DFT-r2SCAN run on BaRh₂SnO₆ (Cmcm, No. 63), (001)-oriented surface finished: surface energy = 0.79 J/m2
DFT-r2SCAN run on La₂Au₅Al₅ (Pmmm, No. 47) finished: states at the Fermi level per eV per atom of its element (La 5d) = 0.57, states at the Fermi level per eV per atom of its element (La 4f) = 0.092, states at the Fermi level per eV per atom of its element (Au 5d) = 0.068, states at the Fermi level per eV per atom of its element (Al 3p) = 0.27
DFT-r2SCAN run on distrontium iridium tetroxide (I4/mmm, No. 139) finished: highest mode slope = 11.3 cm-1/GPa, highest mode Gruneisen parameter = 2.44, least Gruneisen parameter of modes from 50 cm-1 = 0.82, bulk modulus = 147 GPa; vs measured: Sr2IrO4 (I41/acd): bulk modulus = 162 GPa (20 K, synchrotron powder XRD in a diamond anvil cell with helium)
r2SCAN+rVV10 run on Hf3Te2 (I4/mmm) (remark: without LO-TO splitting) finished: top optical phonon = 173 cm-1